When Ru2As2TeSe (P-1, triclinic) (on the lattice of Fe2As2TeSe) is calculated with DFT-PBEsol, the calculated E_gap is 0.86 eV. We ran MS-B86bl on the (100) face of Sr2SnSb2 (P4/mbm, tetragonal) (8.2 Å film) and found that its calculated E_gap is 0.00 eV. When TiV2Ga4 (I4/mmm, tetragonal) is calculated with DFT-HSE06, the calculated E_gap is 0.00 eV. When KYF4 (P3_1, trigonal) is calculated with DFT-HSE06, the calculated E_gap is 9.16 eV. We ran PBEsol+DMFT on MnGa4 (Im-3m) (at 2 GPa) and found that its calculated E_gap is 0.00 eV. Experiment gives MnGa4 (Im-3m) at ambient pressure a band gap of 0 eV (a metal, no gap). We ran DFT-r2SCAN on InGaAsP (Cc, monoclinic) and found that its calculated E_gap is 0.98 eV. When Ga2Te2S (Cc, monoclinic) is calculated with DFT-HSE06, the calculated E_gap is 1.74 eV. We ran DFT (LDA) on ZrCr2Pd9 (P4/mmm, tetragonal) and found that its calculated E_gap is 0.00 eV. When Na2PbSnCl6 (R3, rhombohedral) is calculated with DFT-HSE06, the calculated E_gap is 4.16 eV. We ran DFT-HSE06 on LiReO4 (F-43m) and found that its calculated E_gap is 5.96 eV. We ran DFT-HSE06 on Ba3Ga4O9 (P-1, triclinic) and found that its calculated E_gap is 4.68 eV. We ran DFT-HSE06 on the (001) face of La2NiAgZn (P2_1/m, monoclinic) (13.8 Å film) and found that its calculated E_gap is 0.00 eV. When TaMoN (P4/nmm, tetragonal) is calculated with rev-vdW-DF2, the calculated E_gap is 0.00 eV. We ran DFT-HSE06 on CdIn4C4H10F12 (R3m, rhombohedral) and found that its calculated E_gap is 1.19 eV. We ran PBEsol+D3(BJ) on Br (C2/m, monoclinic) (remark: doubtful: it relaxed to a cell whose proportions differ from the given one's by over 8%) and found that its calculated E_gap is 0.00 eV. We ran DFT-r2SCAN on Mg3Ni7B2 (R-3m, rhombohedral) and found that its calculated E_gap is 0.00 eV.